First-principles data

compound & symmetry & lab value & theory & result \\
\hline
Y$_3$CuSiSe$_7$ & P6$_3$ & density 5.565 g/cm³ (hexagonal, calculated from X-ray cell) & r2SCAN & shear modulus 29.1 GPa; elastic modulus 75.1 GPa; Poisson's ratio (μ) 0.29; calculated density 5.45 g cm⁻³; modulus of hydrostatic compression 58.2 GPa; elastic anisotropy (universal index) 0.63 \\
Ti$_4$Os$_5$Al & P4/mmm & - & r2SCAN & shear modulus 140 GPa; elastic modulus 357 GPa \\
Sc$_4$MgIr$_2$Cu & R$\bar{3}$m & - & r2SCAN & shear modulus 37.2 GPa; elastic modulus 101 GPa; Poisson's ratio (μ) 0.36; calculated density 7.69 g cm⁻³; modulus of hydrostatic compression 120 GPa; elastic anisotropy (universal index) 0.46 \\
CuIrS$_4$ & P2$_1$/c & - & r2SCAN & shear modulus 67.2 GPa; elastic modulus 170 GPa; Poisson's ratio (μ) 0.27; calculated density 6.75 g cm⁻³; modulus of hydrostatic compression 121 GPa; elastic anisotropy (universal index) 0.33 \\
AcB$_6$ & Pm$\bar{3}$m & - & r2SCAN & shear modulus 157 GPa; elastic modulus 364 GPa \\
ordered Hf$_{1.5}$Ti$_{2.5}$N$_5$ & C2/m & - & r2SCAN & shear modulus 160 GPa; elastic modulus 397 GPa \\
Ti$_4$Ge$_2$CN & P$\bar{3}$m1 & - & r2SCAN & shear modulus 110 GPa; elastic modulus 274 GPa; Poisson's ratio (μ) 0.24; calculated density 5.79 g cm⁻³; modulus of hydrostatic compression 175 GPa; elastic anisotropy (universal index) 0.14 \\
SrIr2 & P63/mmc & SrIr2 (cubic Laves phase C15 (MgCu2 type), Fd-3m): bulk modulus 148.7 GPa & r2SCAN & shear modulus 64.8 GPa; elastic modulus 171 GPa; Poisson's ratio (μ) 0.32; calculated density 13.8 g cm⁻³; modulus of hydrostatic compression 162 GPa; elastic anisotropy (universal index) 0.10 \\
K$_2$Li(SCN)$_3$ & Pna2$_1$ & - & r2SCAN & shear modulus 8.5 GPa; elastic modulus 22.0 GPa; Poisson's ratio (μ) 0.29; calculated density 1.76 g cm⁻³; modulus of hydrostatic compression 17.0 GPa; elastic anisotropy (universal index) 0.31 \\
SrLa$_8$Ir$_4$ & C2/m & - & r2SCAN & shear modulus 12.5 GPa; elastic modulus 33.4 GPa; Poisson's ratio (μ) 0.34; calculated density 7.00 g cm⁻³; modulus of hydrostatic compression 32.2 GPa; elastic anisotropy (universal index) 1.3 \\
Cs$_8$BaNi$_5$Te$_{10}$ & Cm & - & r2SCAN+rVV10 & shear modulus 10 GPa; elastic modulus 27 GPa \\
GeOSe & C2 & - & r2SCAN+rVV10 & shear modulus 13.0 GPa; elastic modulus 32.2 GPa; Poisson's ratio (μ) 0.24; calculated density 4.20 g cm⁻³; modulus of hydrostatic compression 16.0 GPa; elastic anisotropy (universal index) 8.6 \\
Sc4HfZn5 & P4/mmm & - & r2SCAN & shear modulus 50.3 GPa; elastic modulus 127 GPa; Poisson's ratio (μ) 0.26; calculated density 6.22 g cm⁻³; modulus of hydrostatic compression 89.5 GPa; elastic anisotropy (universal index) 1.6 \\
Na$_2$Hf$_2$As$_2$O & I4/mmm & - & r2SCAN & shear modulus 21 GPa; elastic modulus 57 GPa \\
Ag$_2$CdGeTe$_4$ & P$\bar{4}$2$_1$m & - & r2SCAN+rVV10 & shear modulus 13 GPa; elastic modulus 36 GPa \\
double perovskite Sr2NiTeO6 & C2/m & density 6.15 g/cm³ (monoclinic distorted perovskite, X-ray density, X-ray diffraction) & r2SCAN+U & shear modulus 47.7 GPa; elastic modulus 129 GPa; Poisson's ratio (μ) 0.35; calculated density 6.12 g cm⁻³; modulus of hydrostatic compression 143 GPa; elastic anisotropy (universal index) 2.4 \\
La$_5$RhS$_4$ & I4/mmm & - & r2SCAN+rVV10 & shear modulus 39.4 GPa; elastic modulus 102 GPa; Poisson's ratio (μ) 0.29; calculated density 6.04 g cm⁻³; modulus of hydrostatic compression 82.5 GPa; elastic anisotropy (universal index) 1.2 \\
zinc azide & C2 & - & r2SCAN & shear modulus 7.8 GPa; elastic modulus 20.7 GPa; Poisson's ratio (μ) 0.33; calculated density 2.52 g cm⁻³; modulus of hydrostatic compression 20.2 GPa; elastic anisotropy (universal index) 4.2 \\
WAlSi & Fdd2 & - & r2SCAN & shear modulus 121 GPa; elastic modulus 303 GPa; Poisson's ratio (μ) 0.25; calculated density 9.33 g cm⁻³; modulus of hydrostatic compression 203 GPa; elastic anisotropy (universal index) 0.56 \\
Y$_5$Co$_2$O$_{12}$ & P1 & - & r2SCAN+U & shear modulus 79.0 GPa; elastic modulus 205 GPa; Poisson's ratio (μ) 0.30; calculated density 5.30 g cm⁻³; modulus of hydrostatic compression 166 GPa; elastic anisotropy (universal index) 0.17 \\
SrAl$_2$Ge$_2$O$_8$ & P$\bar{3}$ & - & r2SCAN & shear modulus 37 GPa; elastic modulus 99 GPa \\
CaFeSn(PO$_4$)$_3$ & R3c & - & r2SCAN+U & shear modulus 58.5 GPa; elastic modulus 153 GPa; Poisson's ratio (μ) 0.31; calculated density 3.50 g cm⁻³; modulus of hydrostatic compression 133 GPa; elastic anisotropy (universal index) 0.02 \\
Bi$_2$NiF$_8$ & C2/m & - & r2SCAN+U+rVV10 & shear modulus 23.8 GPa; elastic modulus 63.2 GPa; Poisson's ratio (μ) 0.33; calculated density 7.54 g cm⁻³; modulus of hydrostatic compression 37.2 GPa; elastic anisotropy (universal index) 9.3 \\
MgInAlS$_4$ & Imma & - & r2SCAN & shear modulus 40.0 GPa; elastic modulus 103 GPa; Poisson's ratio (μ) 0.29; calculated density 3.43 g cm⁻³; modulus of hydrostatic compression 83.2 GPa; elastic anisotropy (universal index) 0.52 \\
Mg$_2$NiZn$_3$ & R$\bar{3}$m & - & r2SCAN+rVV10 & shear modulus 64 GPa; elastic modulus 157 GPa \\
D022 NbPd$_3$ & - & - & r2SCAN & shear modulus 86.5 GPa; elastic modulus 229 GPa; Poisson's ratio (μ) 0.32; calculated density 11.2 g cm⁻³; modulus of hydrostatic compression 217 GPa; elastic anisotropy (universal index) 0.69 \\
La$_3$Ga$_4$Ge$_2$ & C2/m & - & r2SCAN & shear modulus 56.1 GPa; elastic modulus 133 GPa; Poisson's ratio (μ) 0.19; calculated density 6.59 g cm⁻³; modulus of hydrostatic compression 68.7 GPa; elastic anisotropy (universal index) 0.56 \\
Ti$_3$Mo$_3$B$_4$ & Amm2 & - & r2SCAN & shear modulus 183 GPa; elastic modulus 442 GPa \\
SrMg$_2$Ga$_2$N$_4$ & C2/m & - & r2SCAN & shear modulus 73 GPa; elastic modulus 184 GPa \\
CaCuIn$_4$ & Cmcm & - & r2SCAN & shear modulus 26.3 GPa; elastic modulus 68.0 GPa; Poisson's ratio (μ) 0.29; calculated density 6.74 g cm⁻³; modulus of hydrostatic compression 55.1 GPa; elastic anisotropy (universal index) 0.34 \\
Nb5Re3 & Im-3m & - & r2SCAN & shear modulus 115 GPa; elastic modulus 299 GPa \\
CaTe2O5 & Pbcn & - & r2SCAN & shear modulus 21.1 GPa; elastic modulus 54.8 GPa; Poisson's ratio (μ) 0.30; calculated density 4.46 g cm⁻³; modulus of hydrostatic compression 44.5 GPa; elastic anisotropy (universal index) 1.3 \\